DFT results

Ga4Sc3 in Immm; r2SCAN; number of 3d electrons per scandium atom in filled states: 1.9; EF-referenced center of mass of the occupied Sc 3d partial DOS: -1.62 eV; number of 4s electrons per gallium atom in filled states: 1.1; EF-referenced center of mass of the occupied Ga 4s partial DOS: -7.04 eV; number of 4p electrons per gallium atom in filled states: 2.4; EF-referenced center of mass of the occupied Ga 4p partial DOS: -3.06 eV
Cr3(PO4)2 in P21/c; r2SCAN+U; second-order elastic constant C11: 152 GPa; second-order elastic constant C12: 83.5 GPa; second-order elastic constant C13: 57.7 GPa; second-order elastic constant C22: 169 GPa; second-order elastic constant C23: 46.8 GPa; second-order elastic constant C33: 246 GPa
F6NiRh in R-3; r2SCAN; magnetisation μ0M: 0.37 T
N2NbZr in Pmma; r2SCAN+D3(BJ); E_f: -1.62 eV/atom
Ag2CuMnO4 in P2/m; r2SCAN+U; √⟨u_a²⟩ of Mn at 298 K: 0.071 angstrom; √⟨u_b²⟩ of Mn at 298 K: 0.061 angstrom; square root of the c-axis mean-square displacement (MSD) of Mn at 298 K: 0.065 angstrom; √⟨u_a²⟩ of O at 298 K: 0.091 angstrom; √⟨u_b²⟩ of O at 298 K: 0.077 angstrom; square root of the c-axis mean-square displacement (MSD) of O at 298 K: 0.079 angstrom
BiTeF in P63mc; rev-vdW-DF2; E_f: -1.15 eV/atom
Ca2Cu3Ge4Ru in P-4m2; r2SCAN; second-order elastic constant C13: 79.8 GPa; second-order elastic constant C33: 156 GPa; second-order elastic constant C66: 36.5 GPa
BaCs2Ga4O32Sb8Zn4 in P2; r2SCAN; magnetization M: 0.00 μB/atom
C4La3Ru in C2/m; r2SCAN; plasma frequency ωp: 2.68 eV; root mean square (RMS) electron velocity on the Fermi surface: 3.36 ×10⁵ m/s; resistivity–mean free path product (ρλ): 24.9 ×10⁻¹⁶ Ω m²; smallest principal plasma frequency: 2.07 eV; largest principal plasma frequency: 3.31 eV; resistivity–mean free path product along the best axis: 16.7 ×10⁻¹⁶ Ω m²
SiP in R3m; HSE06; theoretical direct band gap: 2.67 eV; vs experimental value: SiP (Cmc21): band gap = 1.71 eV
GaP in F-43m, Ar migration by the interstitial mechanism, zinc-blende, charge 0; HSE06; migration energy (Em) for three-dimensional transport: 0.90 eV
AlFe6Zr5 in Immm; r2SCAN; nearest-neighbour Zr–Fe distance: 2.69 angstrom; nearest-neighbour Fe–Al distance: 2.75 angstrom
Ni3Zn in C2/m; r2SCAN; Ni 3d partial density of states at the Fermi level per eV per Ni atom: 1.04; Zn 3d partial density of states at the Fermi level per eV per Zn atom: 0.012
cubic O3Y2 in Ia-3, Ge substituting for Y neighboring Ca substituting for Y (Ge_Y–Ca_Y); r2SCAN (remark: some electrons of Ca_Y–Ge_Y(-4) may be the host's own; some electrons of Ge_Y(-3) may be the host's own); pairing energy (positive = bound) for (Ca_Y–Ge_Y) (q = -4) from Ca_Y (q = -1) + Ge_Y (q = -3): -0.61 eV
AgO3Se in P2_1/m, on the lattice of AgTeO3; HSE06; lowest Γ-point phonon frequency excluding acoustic modes (imaginary reported as negative): -346.9 cm⁻¹
1T-Se2V, +4.5% shear strain between [1-100] and [11-20]; rVV10 (remark: without LO-TO splitting); top zone-centre optical mode: 308 cm⁻¹
Al2Ni13 in P-1; r2SCAN; magnetization M: 0.43 μB/atom
RbLi2TaSe4 in Ama2; r2SCAN+rVV10 shifted to the HSE06 gap; refractive index along the a axis at 589 nm: 2.26; refractive index for 589 nm light polarised parallel to the b-axis: 2.27; nc(589 nm): 2.30
LaSbSn2 in P4/mmm; r2SCAN; density of states N(E) averaged over approximately EF ± 0.4 eV: 0.617 states/eV per atom
AsZr2 in I4/mmm, -1% uniaxial strain along [001]; PBEsol+SOC; density of states N(E) averaged over approximately EF ± 0.2 eV: 0.622 states/eV per atom
CrGdS3 in Pnma; r2SCAN; site-averaged Gd spin moment (incl. induced contributions): 7 μB; site-averaged Cr spin moment (incl. induced contributions): 3 μB
Ca3Pd6SnPb2 in Immm; PBEsol; density of states N(E) averaged over approximately EF ± 0.4 eV: 0.472 states/eV per atom; maximum zone-centre vibrational frequency of the computational cell: 224.4 cm⁻¹; mixing energy relative to CaPd2Sn and CaPd2Pb in the R-3m structure: -6.420 meV atom⁻¹
α-Na2O3Pt; r2SCAN; energy above the hull (EAH): 6 meV atom⁻¹; cohesive energy of the solid: 4.06 eV/atom; mass density: 7.16 g/cm3; heat of formation with spin-orbit effects included: -1.345 eV/atom
Ge2PdV in P2_1/m, double counting: fixed, bands: pbesol, kelvin: 600; PBEsol+DMFT at 600 K with a fixed double counting; magnetic-ion character at the poorer band edge in DMFT, set to 0 if gapless or if a wide band determines the gap: 0.00 %